Calculated properties

Ti3B4 [Immm] / r2SCAN / average linear thermal expansion coefficient at 300 K: 5.6 ×10⁻⁶ K⁻¹ / mean CLTE, 300 K to 1000 K: 7.4 ×10⁻⁶ K⁻¹ / coefficient of thermal expansion at 300 K in the full quasiharmonic approximation: 5.7 ×10⁻⁶ K⁻¹ / electronic component α_e of the coefficient of thermal expansion: 0.1 ×10⁻⁶ K⁻¹ / average Gruneisen parameter at 300 K: 1.32 / thermal pressure coefficient γ_V at 300 K: 3.7 MPa/K
AlLaBaO4 [P2_12_12_1] / r2SCAN / average linear thermal expansion coefficient at 300 K: 10.7 ×10⁻⁶ K⁻¹ / mean CLTE, 300 K to 1000 K: 11.8 ×10⁻⁶ K⁻¹ / coefficient of thermal expansion at 300 K in the full quasiharmonic approximation: 11.4 ×10⁻⁶ K⁻¹ / average Gruneisen parameter at 300 K: 1.61 / thermal pressure coefficient γ_V at 300 K: 3.5 MPa/K / zero-point volume expansion: 0.63 % of volume
hexagonal InYO3 [P6_3cm] / r2SCAN / average linear thermal expansion coefficient at 300 K: 6.8 ×10⁻⁶ K⁻¹ / mean CLTE, 300 K to 1000 K: 8.0 ×10⁻⁶ K⁻¹ / coefficient of thermal expansion at 300 K in the full quasiharmonic approximation: 6.9 ×10⁻⁶ K⁻¹ / average Gruneisen parameter at 300 K: 1.32 / thermal pressure coefficient γ_V at 300 K: 3.1 MPa/K / zero-point volume expansion: 0.65 % of volume
Ga7AlP8 [F-43m] / r2SCAN / average linear thermal expansion coefficient at 300 K: 5.1 ×10⁻⁶ K⁻¹ / mean CLTE, 300 K to 1000 K: 6.0 ×10⁻⁶ K⁻¹ / coefficient of thermal expansion at 300 K in the full quasiharmonic approximation: 5.2 ×10⁻⁶ K⁻¹ / average Gruneisen parameter at 300 K: 0.75 / thermal pressure coefficient γ_V at 300 K: 1.3 MPa/K / zero-point volume expansion: 0.47 % of volume
chalcopyrite CdGeAs2 / r2SCAN+rVV10 / average linear thermal expansion coefficient at 300 K: 6.1 ×10⁻⁶ K⁻¹ / mean CLTE, 300 K to 1000 K: 6.6 ×10⁻⁶ K⁻¹ / coefficient of thermal expansion at 300 K in the full quasiharmonic approximation: 6.3 ×10⁻⁶ K⁻¹ / average Gruneisen parameter at 300 K: 0.74 / thermal pressure coefficient γ_V at 300 K: 1.2 MPa/K / zero-point volume expansion: 0.35 % of volume
CuGeSiP3 [Cm] / r2SCAN / average linear thermal expansion coefficient at 300 K: 6.2 ×10⁻⁶ K⁻¹ / mean CLTE, 300 K to 1000 K: 7.2 ×10⁻⁶ K⁻¹ / coefficient of thermal expansion at 300 K in the full quasiharmonic approximation: 6.3 ×10⁻⁶ K⁻¹ / average Gruneisen parameter at 300 K: 0.92 / thermal pressure coefficient γ_V at 300 K: 1.8 MPa/K / zero-point volume expansion: 0.56 % of volume
Y3Al2 [P42/mnm] / r2SCAN / average linear thermal expansion coefficient at 300 K: 11.3 ×10⁻⁶ K⁻¹ / mean CLTE, 300 K to 1000 K: 11.9 ×10⁻⁶ K⁻¹ / coefficient of thermal expansion at 300 K in the full quasiharmonic approximation: 11.9 ×10⁻⁶ K⁻¹ / electronic component α_e of the coefficient of thermal expansion: 0.1 ×10⁻⁶ K⁻¹ / average Gruneisen parameter at 300 K: 1.34 / thermal pressure coefficient γ_V at 300 K: 2.1 MPa/K
TiW [Fd-3m] / r2SCAN / average linear thermal expansion coefficient at 300 K: 4.6 ×10⁻⁶ K⁻¹ / mean CLTE, 300 K to 1000 K: 4.6 ×10⁻⁶ K⁻¹ / coefficient of thermal expansion at 300 K in the full quasiharmonic approximation: 4.7 ×10⁻⁶ K⁻¹ / electronic component α_e of the coefficient of thermal expansion: -0.2 ×10⁻⁶ K⁻¹ / average Gruneisen parameter at 300 K: 1.05 / thermal pressure coefficient γ_V at 300 K: 2.6 MPa/K
hexagonal diamond Si [P63/mmc] / r2SCAN / average linear thermal expansion coefficient at 300 K: 2.8 ×10⁻⁶ K⁻¹ / mean CLTE, 300 K to 1000 K: 3.8 ×10⁻⁶ K⁻¹ / coefficient of thermal expansion at 300 K in the full quasiharmonic approximation: 2.8 ×10⁻⁶ K⁻¹ / average Gruneisen parameter at 300 K: 0.49 / thermal pressure coefficient γ_V at 300 K: 0.79 MPa/K / zero-point volume expansion: 0.48 % of volume; vs observed: Si (Fd-3m): Grüneisen parameter = 0.466 (295 K, from compiled thermal expansion); Si (phase not stated): linear thermal expansion coefficient = 2.6 10⁻⁶/K (thermally oxidized Si substrate)
CaIrO3 [Cmcm] / r2SCAN / average linear thermal expansion coefficient at 300 K: 8.0 ×10⁻⁶ K⁻¹ / mean CLTE, 300 K to 1000 K: 9.4 ×10⁻⁶ K⁻¹ / coefficient of thermal expansion at 300 K in the full quasiharmonic approximation: 8.3 ×10⁻⁶ K⁻¹ / average Gruneisen parameter at 300 K: 1.44 / thermal pressure coefficient γ_V at 300 K: 4.1 MPa/K / zero-point volume expansion: 0.73 % of volume
Zn6La2Ge3 [P-62m] / r2SCAN / average linear thermal expansion coefficient at 300 K: 16.6 ×10⁻⁶ K⁻¹ / coefficient of thermal expansion at 300 K in the full quasiharmonic approximation: 18.3 ×10⁻⁶ K⁻¹ / electronic component α_e of the coefficient of thermal expansion: 0.1 ×10⁻⁶ K⁻¹ / average Gruneisen parameter at 300 K: 1.92 / thermal pressure coefficient γ_V at 300 K: 4.0 MPa/K / zero-point volume expansion: 0.47 % of volume
Ni2MnGa [I4/mmm] / r2SCAN / average linear thermal expansion coefficient at 300 K: 12.3 ×10⁻⁶ K⁻¹ / average Gruneisen parameter at 300 K: 1.84 / thermal pressure coefficient γ_V at 300 K: 5.9 MPa/K / zero-point volume expansion: 0.55 % of volume / equilibrium volume at 300 K: 12.14 A^3/atom